At the DD-r2SCANH with spin-orbit coupling level, Sr2PbSe3 [I4/mmm] shows a calculated band gap of 1.57 eV.

According to GGA-PBEsol, the (001) K2NiF4-type Ba2PbO4 surface (13.3 Å slab) has a calculated band gap of 1.61 eV. Experiment gives bulk Ba2PbO4 (I4/mmm) a band gap of 1.45 eV (powder, diffuse reflectance).

According to DFT-LDA, MoN [P63/mmc] (-1.6% equibiaxial strain in (0001)) has a calculated band gap of 0.00 eV. Experiment gives unstrained MoN (P63mc) a band gap of 0 eV (a metal, no gap).

According to HSEsol, beta-HgS [F-43m] has a calculated band gap of 0.29 eV. In experiments on HgS (F-43m), the optical gap is 0.54 eV (film, absorption edge from transmission and reflection).

At the HSEsol level, CuB2PS6 [C2] shows a calculated band gap of 2.13 eV.

At the HSE level, RbAuTe [P63/mmc] shows a calculated band gap of 0.00 eV.

At the evGW0 level, CsInH2 [Cmcm] shows a calculated band gap of 1.81 eV.

According to HSE, TlPaOBr4 [C2/m] has a calculated band gap of 3.32 eV.

According to HSE, K2Se3 [Cmc21] has a calculated band gap of 1.51 eV.

At the HSE06@PBE level, cubic GaP (under 1 GPa) shows a calculated band gap of 2.23 eV. Experiment gives GaP (sphalerite, F-43m) at ambient pressure a band gap of 2.24 eV (298 K).

According to PBE0, rock-salt SrTe [Fm-3m] has a calculated band gap of 3.18 eV. When it is measured, the smallest direct gap is 3.6 eV (optical spectroscopy).

According to PBE0, SrSiF6 [R-3m] has a calculated band gap of 10.71 eV.

According to HSE, the (11-20) Cd2PCl surface [P3m1] (6.5 Å slab) has a calculated band gap of 1.98 eV.

At the r²SCAN level, PdCr2Se4 [Fd-3m] shows a calculated band gap of 0.00 eV.

According to HSE, TlAlCl4 [I41/a] has a calculated band gap of 5.79 eV.

According to r²SCAN, ordered Ta0.5Nb0.5N [Imm2] has a calculated band gap of 0.00 eV.

According to HSE, Na2HfO3 [C2/m] has a calculated band gap of 6.48 eV.

At the GGA-PBEsol level, K10Au2AsP3 [P3m1] shows a calculated band gap of 0.51 eV.

According to HSE, Cu3Br2Cl [Imm2] has a calculated band gap of 2.29 eV.

According to HSE, half-Heusler TiRhBi has a calculated band gap of 1.28 eV.

At the HSE level, NaInS2 [R-3m] shows a calculated band gap of 2.84 eV. Experimentally, it has a band gap of 2.3 eV.

At the r²SCAN level, GdMoO3 [Pnma] shows a calculated band gap of 1.05 eV.

At the GGA-PBE level, the (11-20) surface of LiBiO3 [R-3c] (8.1 Å film) shows a calculated band gap of 0.15 eV. In the lab, bulk LiBiO3 (Pccn) shows an optical gap of 1.7 eV (diffuse reflectance).

At the HSE level, AuSiP [R3m] shows a calculated band gap of 1.39 eV.

At the r²SCAN level, Ho4OsCu3 [Cmmm] (remark: 4f levels left out) shows a calculated band gap of 0.00 eV.

At the MS2 level, alpha-CuGaO2 shows a calculated band gap of 0.91 eV. As measured, CuGaO2 (R-3m) has a band gap of 2.55 eV (powder, optical absorption).

At the DFT-LDA level, LiI [Fm-3m] (+1.5% biaxial strain in the (001) plane) shows a calculated band gap of 4.23 eV. In the lab, unstrained LiI (Fm-3m) shows a band gap of 6.4 eV.

At the HSE level, BaHgSe2 [Cmc21] shows a calculated band gap of 1.61 eV. Experimentally, BaHgSe2 (Pmc21) has a band gap of 1.56 eV (optical diffuse reflectance spectroscopy).

At the HSE level, CrO3 [C2/m] shows a calculated band gap of 2.55 eV. Measurements on CrO3 (Ama2) find an optical gap of 2.0 eV (crystalline).

According to HSE, LuScN2 [R-3m] has a calculated band gap of 0.83 eV.

At the PBE+D3(BJ) level, the (11-20) LiInTe2 surface [P3m1] (4.5 Å slab) shows a calculated band gap of 2.14 eV. Experiment gives bulk LiInTe2 (chalcopyrite, I-42d) a band gap of 1.46 eV.

At the GW (G0W0 from PBEsol) level, KLiTe [P4/nmm] shows a calculated band gap of 3.79 eV.